Calculated properties

BaSrSi4O4N4 (space group P1) | DFT (r2SCAN) | electron occupation of the 5p subshell per barium atom: 5.9 | band center ε_5p − E_VBM of occupied Ba states: -11.05 eV | electron occupation of the 3p subshell per silicon atom: 1.1 | band center ε_3p − E_VBM of occupied Si states: -4.50 eV | electron occupation of the 2p subshell per oxygen atom: 5.2 | band center ε_2p − E_VBM of occupied O states: -2.37 eV
TaVMoIr (space group F-43m) | DFT (r2SCAN) | vanadium site moment: 0.84 μ_B | molybdenum site moment: -0.22 μ_B | iridium site moment: 0.07 μ_B
B19 VPt (space group Pmma), +1.6% uniaxial strain along [010], other dimensions held | hybrid DFT (HSE06) | frequency of the lowest Γ-point optical mode (negative values denote imaginary frequencies): -92.06 cm⁻¹
AlGeTaO6 (space group P4_2nm) | evGW@r²SCAN | calculated Eg: 4.57 eV
AlMoF6 (space group Fm-3m) | r²SCAN+U | CBM effective mass: 1.50 mₑ
quartz (SiO2) (space group P3_221), S_O-Al_Si complex | DFT (r2SCAN) (remark: Al_Si–S_O(+3) may not be converged; S_O(+2) may not be converged; the host may rearrange around S_O(+2)) | pairing energy (Al_Si• + S_O•• → (Al_Si-S_O)•••, energy released on pairing): 2.90 eV
SrHfPt(100) (space group P4/nmm), thickness t = 4.7 Å | r²SCAN+SOC (remark: doubtful: it includes the strain energy of another functional's geometry) | surface energy per unit area: 1.00 J m⁻²
CaNb3O6 (space group Immm) | DFT (r2SCAN) | orientation-averaged linear expansion coefficient α(300 K): 6.6 10⁻⁶/K | mean coefficient of linear thermal expansion from 300 to 1000 K: 7.8 10⁻⁶/K | direction-averaged linear thermal expansivity at room temperature from a full quasi-harmonic calculation: 6.8 10⁻⁶/K | electronic component αe of the coefficient of thermal expansion: -0.1 10⁻⁶/K | mean Gruneisen coefficient γ(300 K): 1.28 | rate of pressure rise with temperature at constant volume at room temperature: 3.4 MPa/K
Cu2CdSiTeSe3 (space group Cm), F_Se center, site 4b, x/a = 0.36, y/b = 0.28, z/c = 0.22 | hybrid DFT (HSE06) | transition level ε(+/0) measured from the VBM: 1.36 eV | transition level ε(+/0) measured down from the CBM: 0.01 eV
scheelite-type ScVO4 (space group I41/a), Fe on Sc's site | hybrid DFT (HSE06) (remark: further charges may be stable) | transition level ε(0/-) measured from the VBM: 2.44 eV | transition level ε(0/-) measured down from the CBM: 1.54 eV
B1 ScAs | DFT (r2SCAN) | compression modulus: 92 GPa
Th2SeI2 (space group R-3m), (0001) surface | r²SCAN+D4 | surface energy per unit area: 0.09 J m⁻²
MgO (space group Fm-3m) | r²SCAN+rVV10 | longitudinal elastic wave velocity: 9.88 km/s | S-wave velocity VS: 6.17 km/s | TD: 962 K [observed: longitudinal speed of sound 9.708 km/s (rock salt, 298 K, Hill average of single-crystal elastic constants, ultrasonic pulse), transverse speed of sound 5.968 km/s (polycrystal, 99.95% dense, 295 K, ultrasonic interferometry), Debye temperature 945 K (300 K, from elastic constants)]
Cu2CdSiSe4 (space group I-42m), Sb substituting for Se, 1 in 16 | DFT (r2SCAN) | lattice parameter a: 5.753 Å | length of lattice vector c: 11.01 Å | average bond length at the dopant site (4 nearest neighbors): 2.571 Å | change in average atomic volume: 1.548 %
HfTaNbC2 (space group Imm2), ε_biax = -1% in the (001) plane | DFT (PBEsol) (remark: without LO-TO splitting) | maximum zone-center phonon frequency (no LO-TO splitting): 671 cm⁻¹
Y4Ni2Ge4Bi (space group C2/m) | DFT (r2SCAN) | nickel electric field gradient (Vzz): 1.65 ×10²¹ V/m² | electric field gradient asymmetry η at the nickel nucleus: 0.44 | modulus of the nickel nuclear quadrupole coupling e²Qq/h: 6.47 MHz | Ni NQR frequency ν_NQR (highest line): 3.34 MHz | bismuth electric field gradient (Vzz): -66.5 ×10²¹ V/m² | electric field gradient asymmetry η at the bismuth nucleus: 0.49
LaSiP3 (space group P2_1/c) | DFT (r2SCAN) | volume per atom: 22.1 Å³/atom
Tl2MnNpTe4 (space group P2/m) | hybrid DFT (HSE06) | calculated Eg: 0.00 eV
LiCoPdO4 (space group Imma) | r²SCAN with spin–orbit coupling | SOC-induced valence-band spin splitting: 0.00 meV | spin-splitting parameter α of the valence band: 0.00 eV Å | spin splitting of the conduction band: 0.00 meV | CB spin-splitting coefficient α: 0.00 eV Å
ZrRh5Zn2 (space group I4/mmm) | DFT (r2SCAN) | unscreened Drude plasma energy: 4.11 eV | minimum unscreened ħω_p over polarizations: 3.64 eV | lowest bulk plasmon energy: 20.62 eV | plasmonic figure of merit −ε′/ε″ at 633 nm: 0.07 | solar absorptance at zero transmittance: 35 % | visible light transmission (VLT) through a 10 nm film: 14 %
Cr2SeSCl2 (space group Pmm2) | r²SCAN+rVV10 | Bader partial charge averaged over Cr sites: 1.43 e | Bader partial charge averaged over Se sites: -0.75 e | Bader partial charge averaged over S sites: -0.91 e | Bader partial charge averaged over Cl sites: -0.60 e
PdAl2 (space group Fm-3m), ε_biax = +2.4% in the (001) plane | MEAM (force field) | frequency of the lowest Γ-point optical mode (negative values denote imaginary frequencies): 203.8 cm⁻¹
Ba3FeUS6 (space group R-3c), calculated at 600 K | r²SCAN+rVV10 | heat-carrier mean free path (median): 16 nm | thermal-conductivity-weighted median phonon group velocity: 2.3 km/s | median phonon lifetime (heat-carrying modes): 6.4 ps
EuInN (space group P4/nmm) | DFT (r2SCAN) | average atomic basin volume of europium from Bader analysis: 18.3 Å3 | average atomic basin volume of indium from Bader analysis: 23.0 Å3 | average atomic basin volume of nitrogen from Bader analysis: 16.4 Å3
Pd5Sb (space group C2/m) | DFT (r2SCAN) | orbital-resolved DOS at EF for Pd 4d (eV⁻¹ per Pd atom): 0.42 | orbital-resolved DOS at EF for Sb 5s (eV⁻¹ per Sb atom): 0.12 | orbital-resolved DOS at EF for Sb 5p (eV⁻¹ per Sb atom): 0.35
Nd2(C2O4)3·6H2O (space group P-1) | r²SCAN+rVV10 | compression modulus: 34 GPa
La2ScIr4Sb3 (space group C222), Pd_Ir center (site 1 of 3), 1 in every 12 substituted | optB86b-vdW (remark: doubtful: it includes the strain energy of another functional's geometry) | substitution energy: -0.46 eV
BaHg4 (space group I4/mmm) | DFT (r2SCAN) | wavelength of the reflectance dip: 440 nm | reflectance at the dip minimum: 58 %
C20H17N3O3 (space group P1), P = 0.5 GPa | DFT-LDA (remark: doubtful) | CBM effective mass: 4.19 mₑ
BeAs2 (space group C2/c), Ge_As center, at (0.24, 0.31, 0.25), Wyckoff 8f | hybrid DFT (HSE06) | transition level ε(0/-) measured from the VBM: 0.03 eV | transition level ε(0/-) measured down from the CBM: 0.98 eV
La4PdZn (space group F-43m) | DFT (r2SCAN) | unscreened Drude plasma energy: 1.34 eV | lowest bulk plasmon energy: 10.63 eV | plasmonic figure of merit −ε′/ε″ at 633 nm: 0.76 | solar absorptance at zero transmittance: 33 % | visible light transmission (VLT) through a 10 nm film: 26 % | mean imaginary dielectric constant ε₂ due to interband transitions at wavelengths of 800 to 2500 nm: 60
Sr2Ru2As2N (space group C2/m) | DFT (r2SCAN) | average atomic basin volume of strontium from Bader analysis: 18.3 Å3 | average atomic basin volume of ruthenium from Bader analysis: 18.7 Å3 | average atomic basin volume of arsenic from Bader analysis: 25.5 Å3 | average atomic basin volume of nitrogen from Bader analysis: 13.4 Å3